{"compound": "LaPdScS3", "space_group": "P21/m", "method": "r²SCAN", "absolute value of eQV_zz/h at the scandium nucleus [MHz]": 11.6, "highest NQR transition frequency for Sc [MHz]": 2.39}
{"compound": "Ba2NpO6Tl", "space_group": "#12", "method": "r2SCAN shifted to the HSE06 gap", "refractive index (589 nm, nearly ⊥ bc plane)": 2.27, "nb(589 nm)": 2.28, "n at 589 nm along the indicatrix axis 3° from the crystallographic c axis": 2.32}
{"compound": "F6NbRb2(01-11) surface", "space_group": "#164", "system": "2 F termination above F", "method": "r²SCAN", "surface relaxation Δz of the outer F atoms (relative to the slab center, outward positive) [Å]": -0.08}
{"compound": "CaTm2S4", "space_group": "Pnma", "method": "r²SCAN", "elastic modulus c44 [GPa]": 23.7, "elastic modulus c55 [GPa]": 37.9, "elastic modulus c66 [GPa]": 46.9}
{"compound": "barium orthosilicate (Ba2SiO4)", "space_group": "#70", "method": "GGA-PBEsol", "wavenumber of the lowest-lying optical phonon at the Brillouin zone centre (negative if imaginary) [cm-1]": 35.40, "average high-frequency dielectric constant": 3.387, "isotropically averaged refractive index n(λ → ∞)": 1.840, "experimental value": "Ba2SiO4 (Pnma): refractive index = 1.81 (at 589 nm, least principal value, immersion)"}
{"compound": "lead zirconate (PbZrO3)", "space_group": "#140", "system": "(110) slab, Pb2O2 termination above O, from the bulk band edges", "method": "HSE", "VBM depth below vacuum [eV]": 5.1}
{"compound": "As2H3LiO7", "space_group": "#12", "method": "r²SCAN", "distance to the convex hull [meV per atom]": 0.0, "crystal binding energy relative to isolated atoms [eV atom⁻¹]": 4.00, "theoretical density [g/cc]": 3.38}
{"compound": "CsSmO2", "space_group": "P63/mmc", "method": "r²SCAN", "phonon cutoff frequency [cm-1]": 482, "maximum longitudinal phonon frequency at the Gamma point [cm-1]": 462, "average phonon frequency [cm-1]": 216, "ΘD from the first moment of the phonon DOS [K]": 414, "widest phononic band gap [cm-1]": 14, "energy of zero-point lattice vibrations [meV per atom]": 40.1}